{"formula": "LuSbO3", "sg": "R-3", "xc": "MS2", "calculated minimum vertical band gap [eV]": 3.360}
{"formula": "SrGa2Br6", "sg": "Pnma", "xc": "DFT (r2SCAN)", "calculated direct band gap [eV]": 3.81}
{"formula": "MnCoB", "sg": "Pmma", "xc": "DFT (r2SCAN)", "cell volume per atom [Å^3/atom]": 9.3}
{"formula": "(0001)-oriented Rb2Sn2O3 surface", "sg": "R-3m", "xc": "vdW-DF-cx", "surface formation energy [J/m^2]": 0.33}
{"formula": "MgPt2Ga", "sg": "Fm-3m", "xc": "DFT (r2SCAN)", "density [g cm⁻³]": 13.41, "decomposition energy (negative if stable) [meV per atom]": 73, "cohesive energy [eV atom⁻¹]": 4.72, "DOS(EF) [per eV per atom]": 0.40}
{"formula": "LuAsO4", "sg": "I41/amd", "xc": "DFT (r2SCAN)", "ΔHf [eV atom⁻¹]": -2.58}
{"formula": "LiGa", "sg": "Fd-3m", "xc": "DFT-PBEsol", "lowest q = 0 optical phonon frequency ν_opt (minus sign if imaginary) [1/cm]": 174.2}
{"formula": "rhombohedral molybdenum diboride", "experiment": "MoB2 (P6/mmm): volume 8.14 Å³/atom (diffraction)", "xc": "DFT (r2SCAN)", "cell volume per atom [Å^3/atom]": 9.1}
{"formula": "fcc Ir", "sg": "Fm-3m", "case": "+3% biaxial strain in the (001) plane", "experiment": "unstrained Ir (Fm-3m): volume 14.15 Å³/atom (diffraction)", "xc": "DFT-PBE", "cell volume per atom [Å^3/atom]": 14.9}
{"formula": "ordered Sb2Se0.5S2.5", "sg": "Cm", "case": "nanosheet, 3 monolayers", "xc": "PBE+D3(BJ)", "energy of cleavage [J/m^2]": 0.36}
{"formula": "K2FeAuBr6", "sg": "P-1", "xc": "r²SCAN+rVV10", "max. atomic moment [Bohr magnetons]": 3.83, "Js [T]": 0.00, "energetic preference for ferromagnetism over the lowest-lying alternative ordering [meV per magnetic atom]": -69}
{"formula": "Cs12Fe2Mo4O21", "sg": "P1", "xc": "r²SCAN+U", "max. atomic moment [Bohr magnetons]": 3.49, "Js [T]": 0.00, "energetic preference for ferromagnetism over the lowest-lying alternative ordering [meV per magnetic atom]": -185}
{"formula": "Be dopant in Al25Ga11N36", "xc": "VASP (PBE+U)", "energy level above the valence-band maximum (VBM) [eV]": 0.9894, "log10(cp) [cm³/s]": -4.99, "PL energy [eV]": 2.74, "radiative capture coefficient Cn [10⁻¹³ cm³/s]": 0.164}
{"formula": "TiHfCN", "sg": "R3m", "xc": "revTPSS", "ΔHf [eV atom⁻¹]": -1.47}
{"formula": "rutile iridium dioxide", "case": "(001) biaxial strain, ε = +0.8%", "xc": "DFT-PBEsol", "strain perpendicular to the (001) plane [%]": -0.522}
{"formula": "iron trifluoride", "sg": "R32", "experiment": "FeF3 (D0_12, R-3c): density 3.52 g/cm³", "xc": "PBE+U", "density [g cm⁻³]": 3.06}
{"formula": "CuAu-ordered GaP0.5As0.5", "sg": "P-4m2", "case": "(001) biaxial strain, ε = -3%", "xc": "DFT-PBEsol", "elastic stiffness c33 [GPa]": 147.0, "elastic stiffness c44 [GPa]": 60.43, "strain energy [meV per atom]": 17.26, "mean in-plane stress σ∥ (positive = tensile) [GPa]": -4.305, "Poisson's ratio (Hill)": 0.274, "aggregate compressional wave velocity VP [km s⁻¹]": 5.595}
{"formula": "K2NaOF", "sg": "P4/nmm", "xc": "DFT (r2SCAN)", "cell volume per atom [Å^3/atom]": 17.7}
{"formula": "dizirconium silicide", "sg": "I4/mcm", "xc": "r²SCAN+rVV10, from the optical spectrum", "plasma frequency ωp of the free electrons [eV]": 3.57}
{"formula": "CoAl", "sg": "P63/mmc", "xc": "DFT-PBEsol", "cell volume per atom [Å^3/atom]": 12.0}
{"formula": "Mn6Pt5Cu", "sg": "Pmmm", "xc": "PET-OMat-S (machine-learned potential)", "B0 [GPa]": 137}
{"formula": "Rb2KTaSe4", "sg": "P-1", "xc": "DFT (r2SCAN)", "ΔHf [eV atom⁻¹]": -1.33}
{"formula": "LiPd5P", "sg": "P4/mmm", "xc": "DFT-PBEsol", "ρ(300 K) for 8 nm × 8 nm wire [μΩ cm]": 22.7}
{"formula": "MnCr2O8", "sg": "Pnnm", "xc": "r²SCAN+U", "density [g cm⁻³]": 3.23, "decomposition energy (negative if stable) [meV per atom]": 26}